Computed values

1. EuGeKS4 (P21, monoclinic): GGA-PBE cell length a 6.728 Å, b 6.756 Å, c lattice constant 8.796 Å, β 107.14 deg
2. Cd3ZnSe2Te2 (Amm2), As substituting for Te, 1 in 8: r²SCAN cell length a 4.326 Å, b 8.813 Å, c lattice constant 12.51 Å, doped-site bond distance d_avg, averaged over the 4 nearest neighbours 2.551 Å, volume change per atom -1.573 %
3. tetragonal Ge3Nb5: PBE+D3 cell length a 10.114 Å, c lattice constant 5.092 Å; vs experiment: a = 10.146, c = 5.136 Å (W5Si3 type)
4. V4O7 (P-1): PBE0 cell length a 5.524 Å, b 6.833 Å, c lattice constant 6.959 Å, α 63.46 deg, β 71.36 deg, unit-cell parameter γ 76.33 deg; vs experiment: a = 5.504 Å (four-circle X-ray diffraction, on the paper's own axes)